Computed values

At the r2SCAN meta-GGA level, tetragonal Au4 Hf1 Ti1 (space group P4/mmm, No. 123) shows a total magnetic moment per atom of 0.1 μB/atom.

According to r2SCAN meta-GGA, tetragonal B2 C2 Pr1 (space group P4/mbm, No. 127) has a volume per atom of 11 Å³/atom. Experimentally, B2 C2 Pr1 (P4/mbm) has a volume of 11.07 Å³/atom (diffraction).

At the r2SCAN with HSE06 band edges level, interstitial O in orthorhombic Cd4 O1 S3 (space group Pmn2_1, No. 31) (in the growth that favours it most) shows an energy of defect formation with the Fermi level at the gap centre of 1.87 eV.

According to r2SCAN meta-GGA, hexagonal Al1 Be1 La3 S7 (space group P6_3, No. 173) has an EFG V_zz (La) of 11.7 ×10²¹ V/m², an EFG asymmetry (La) of 0.43, a La quadrupolar coupling magnitude of 58.4 MHz, a max. NQR freq. (La) of 12.3 MHz, an EFG V_zz (Be) of 0.036 ×10²¹ V/m² and an EFG asymmetry (Be) of 0.00.

According to HSE06 hybrid DFT, triclinic Cd3 H12 Ir2 (space group P1, No. 1) has a calculated E_g of 3.6 eV.

According to HSE06 hybrid DFT, a substitutional vanadium impurity at the Al site in lanthanum-aluminum-oxygen glass (20 at.% La, 20 at.% Al and 60 at.% O) (remark: this method failed its lab check; a learned potential made the glass) has a site-to-site standard deviation of the ε(+2/+1) transition level relative to the valence band maximum of 0.35 eV, a site-to-site standard deviation of the ε(+1/0) transition level relative to the valence band maximum of 0.36 eV and a site-to-site standard deviation of the ε(0/-1) transition level relative to the valence band maximum of 0.13 eV.

At the r2SCAN+rVV10 with HSE06 band edges level, interstitial Hf in CdI2-type hafnium(IV) sulfide (remark: further charges may be stable) shows an unpaired electron count at charge +4 of 0.00, an unpaired electron count at charge +3 of 1 and an unpaired electron count at charge +2 of 0.00.

According to r2SCAN+rVV10 shifted to the HSE06 gap, orthorhombic Au1 Cd1 Na1 Te2 (space group Pccm, No. 49) has a calculated offset of the absorption onset above the band gap of 0.65 eV, a lowest photon energy with direct absorption coefficient α_dir ≥ 10 μm⁻¹ of 2.91 eV, a direct contribution to the absorption coefficient at 589 nm of 0.059 per μm and an ideal PCE at 0.5 μm absorber thickness (direct transitions only) of 10.1 %.